Computed values

HSEsol predicts that Li3SbO4 [Pmn21] has a calculated band gap of 4.41 eV.
HSE06 hybrid DFT gives RhNbO4 [P-1] a calculated band gap of 1.63 eV.
In experiments on Ga2AlN3 (alloy, P63mc), the band gap is 4.09 eV (film, photoluminescence peak). HSE06@PBE gives Ga2AlN3 [P3m1] a calculated band gap of 3.65 eV.
HSE06 hybrid DFT predicts that Sr2BiVO6 [Cmc21] has a calculated band gap of 4.18 eV.